r2SCAN meta-GGA gives Al1 Au1 Ba2 (No. 38) a mass per unit volume of 5.82 g/cm3, an energy above the lowest-energy combination of other phases of 47 meV/atom, a cohesive energy per atom of 3.27 eV atom⁻¹ and a density of states at the Fermi level of 0.70 per eV per atom.
r2SCAN meta-GGA predicts that As2 B1 Cs3 (No. 71) has a clamped-ion dielectric permittivity ε(∞) of 4.48.
GGA-PBEsol gives C2 Hf1 Ta1 (No. 129) (using the HfZrC$_{2}$ cell parameters) an average nearest-neighbour interatomic distance of 2.272 Å and an average nearest-neighbor distance at the 6-coordinate Ta site of 2.300 Å.
r²SCAN+rVV10 predicts that Li1 N4 Re1 Sr2 (No. 11) has a magnetic moment per atom of 0.00 Bohr magnetons per atom.
GGA-PBEsol gives NaCl-type SrO a bulk elastic modulus of 94 GPa. As measured, SrO (Fm-3m) has a bulk modulus of 91.2 GPa.
G0W0 from r²SCAN (without spin-orbit coupling, for such light atoms) predicts that Ca1 Mg1 Si1 (No. 62) has a calculated direct bandgap E$_{g}$,dir (G0W0 with SOC) of 0.57 eV and a calculated minimum direct gap minus fundamental gap from G0W0 with spin-orbit coupling of 0.07 eV.
HSE06 hybrid DFT predicts that 2H-ZnSe has an enthalpy of formation of -0.87 eV atom⁻¹. Experimentally, ZnSe (F-43m) has a formation enthalpy of -163 kJ/mol, or -0.8447 eV/atom (298 K).
r2SCAN meta-GGA predicts that Al1 B1 Na2 O4 (No. 82) has a mass per unit volume of 2.98 g/cm3, an energy above the lowest-energy combination of other phases of 49 meV/atom and a cohesive energy per atom of 5.49 eV atom⁻¹.
GGA-PBE gives B2 CdAg an average volume per atom of 19.4 Å³/atom. Experiment gives it a volume of 18.46 Å³/atom (diffraction).
r2SCAN meta-GGA predicts that TiRu2Al (Fm-3m) (on the lattice of TiNi2Al) has an electron-phonon interaction constant lambda of 0.452 and a mean free path of electrons at 300 K of 5.076 nm.
r2SCAN meta-GGA predicts that Ru2 Si2 U1 (No. 139) (NSP calculation) has a mass per unit volume of 10.22 g/cm3, a cohesive energy per atom of 6.18 eV atom⁻¹ and a density of states at the Fermi level of 0.757 per eV per atom. Experiment gives Ru2 Si2 U1 (body-centred tetragonal, I4/mmm) a density of 10.1 g/cm³.
GGA-PBEsol predicts that Ni1 Si2 Y1 (No. 63) has a mass per unit volume of 5.34 g/cm3 and a density of states at the Fermi level of 0.38 per eV per atom.